According to r²SCAN+D4, hexagonal lanthanum oxysulfide has a formation energy from the elements of -3.51 eV atom⁻¹. Experimentally, La2O2S (P-3m1) has a formation enthalpy of -1724 kJ/mol (powder, average of compiled experimental values).

At the r²SCAN+rVV10 level, bismuth monotelluride [P-3m1] (at a temperature of 300 K) shows a v_median of heat carriers along the axis of largest κ of 0.82 km/s and a median relaxation time of heat-carrying phonons along the highest-κ direction of 15 ps.

At the r²SCAN+rVV10 level, RbBiHgTe3 [Cmcm] shows an electron occupation of the 4p subshell per rubidium atom of 6.0, a barycentre of the filled part of the Rb 4p band referenced to the valence band edge Ev of -11.06 eV, an electron occupation of the 6s subshell per bismuth atom of 2.0, a barycentre of the filled part of the Bi 6s band referenced to the valence band edge Ev of -10.52 eV, an electron occupation of the 6p subshell per bismuth atom of 2.5 and an electron occupation of the 5d subshell per mercury atom of 10.

At the r²SCAN level, the 99Ru Mössbauer resonance in Ru5PtGa6 [Immm] shows a mean isomer shift δ with respect to metallic ruthenium of -0.63 mm/s.